DFT results

ScHfSb2 in R-3m by r2SCAN -> EFG V_zz (Sc) 0.46 ×10²¹ V/m², EFG asymmetry (Sc) 0.00, absolute value of the nuclear quadrupole coupling constant of scandium 2.46 MHz, highest nuclear quadrupole resonance frequency of scandium 0.527 MHz, EFG V_zz (Hf) -3.45 ×10²¹ V/m², EFG asymmetry (Hf) 0.00
TiV3 in Fm-3m by r2SCAN -> absorptive part of the interband relative permittivity at 0.5 eV 43, absorptive part of the interband relative permittivity at 0.75 eV 27, absorptive part of the interband relative permittivity at 1 eV 25, absorptive part of the interband relative permittivity at 1.25 eV 32, absorptive part of the interband relative permittivity at 1.5 eV 23, absorptive part of the interband relative permittivity at 2 eV 19
V5Rh6Ga in Immm by r2SCAN -> Ga 4p PDOS per atom integrated over occupied states 2.4, occupied Ga 4p band centre relative to E_F -3.90 eV
Fe3Al2Si4 (114) in Cmcm, without spin polarization by r2SCAN -> vacuum work function 4.71 eV
CoRuIr4 in Cmc21 by r2SCAN -> Co-3d N(E_F) per eV per Co atom 0.87, Ru-4d N(E_F) per eV per Ru atom 0.98, Ir-5d N(E_F) per eV per Ir atom 0.74
ordered Cs0.5Rb0.5VN2 in F-43m by r2SCAN (remark: doubtful) -> hole conductivity effective mass (directional harmonic mean) 0.288 m_e
CeCdSn2 in P4/mmm by r2SCAN -> lightness in the CIE L*a*b* color space 84, b* value 5, C* value in CIELAB color space 5
zinc-blende indium(III) phosphide, defect pair of H at an interstitial site and substitutional Sn on the In site (H_{i}–Sn_{In}) by HSE06 -> binding energy of the complex (Sn_{In}^1+ + H_{i}^1+ → (Sn_{In}–H_{i})^2+, positive = bound) -0.29 eV, binding energy of the complex (Sn_{In}^1+ + H_{i}^1- → (Sn_{In}–H_{i})^0, positive = bound) 0.86 eV
TaMn2B4 in Immm by r2SCAN -> one-dimensional rms displacement of Ta atoms at 0 K 0.024 angstrom, one-dimensional rms displacement of Mn atoms at 0 K 0.036 angstrom, one-dimensional rms displacement of B atoms at 0 K 0.052 angstrom
LaYFe2Ge4 in Pm by r2SCAN -> formation energy per atom -0.51 eV/atom
Ba3YSe4 in Cmmm by r2SCAN+rVV10 -> T_vis of a 10 nm film 95 %, hyperbolic spectral bandwidth Δ(ħω) 0.00 eV, ⟨ε_2^inter⟩ (800–2500 nm) 0.74
Ce3Ni2Sn7 (001) in Cmmm, top layer CeNi2Sn4, then Ce2Sn3 by r2SCAN -> vacuum work function 4.21 eV
barium calcium tungstate in C2/m by optB88-vdW -> average volume per atom 15.1 Å³/atom [observed: Ba2CaWO6 (I4/m): volume = 14.81 Å³/atom (diffraction)]
Sr3PdPt6B2 in R-3m by r2SCAN -> EFG V_zz (Pd) -11.2 ×10²¹ V/m², EFG asymmetry (Pd) 0.00, absolute value of the nuclear quadrupole coupling constant of palladium 179 MHz, highest nuclear quadrupole resonance frequency of palladium 53.6 MHz, EFG asymmetry (B) 0.00
ordered Hf1.5Zr0.5Au in P4mm by r2SCAN -> absorptive part of the interband relative permittivity at 3 eV 19, absorptive part of the interband relative permittivity at 5 eV 7.6
bismuth sulphate in R-3 by r2SCAN (remark: has imaginary modes; without LO-TO splitting) -> highest phonon wavenumber at q = 0 (without LO–TO splitting) 1216 cm-1
dinickel boride in P63/mmc by HSE06 -> formation energy per atom -0.03 eV/atom [observed: Ni2B (tetragonal, I4/mcm): formation enthalpy = -0.22 eV/atom (298 K)]
RbTlPbBr6 in P312 by r2SCAN+rVV10 shifted to the HSE06 gap -> long-wavelength refractive index 1.96, ε_∞ 3.84, index of refraction at 589 nm 2.07, long-wavelength birefringence 0.031, birefringence (λ = 589 nm) 0.043, direct absorption edge (α = 1 μm⁻¹) 2.48 eV
Ta5Si in Cmmm, (001) surface, ending in Ta2Si over 3 Ta by r2SCAN -> vacuum work function 3.59 eV
Y3Ir2NiAl3 in P31m by HISS -> electronic DOS in a window of about ±0.4 eV centered on the Fermi energy 0.468 states/eV per atom
Ti2GeO6 in Ibam, holes by HSE06+SOC (remark: The holes are so heavy that they may hop rather than move in bands, which the calculation assumes) -> thermopower S with 1e+18 carriers/cm³ at 900 K 848 μV K⁻¹, thermopower S with 1e+19 carriers/cm³ at 900 K 650 μV K⁻¹, thermopower S with 1e+20 carriers/cm³ at 900 K 452 μV K⁻¹, thermopower S with 1e+21 carriers/cm³ at 900 K 255 μV K⁻¹
SrB6 in Pm-3m by r2SCAN -> Pugh's ratio B/G 1.28, longitudinal sound velocity v_L 9.52 km/s, transverse acoustic velocity 5.89 km/s, average sound velocity 6.50 km/s, θ_D 883 K, κ_L,min 2.5 W m⁻¹ K⁻¹ [observed: Debye temperature = 889 K]
elpasolite Cs2NaGdBr6 by r2SCAN+rVV10 -> shortest Gd–Br bond length 2.79 angstrom, shortest Na–Br bond length 2.84 angstrom, shortest Cs–Br bond length 3.98 angstrom
CaMg2Rh (100) in Pnma, top layer Ca, then Rh by r2SCAN -> out-of-plane displacement of outer calcium atoms (positive away from the slab centre) -0.15 angstrom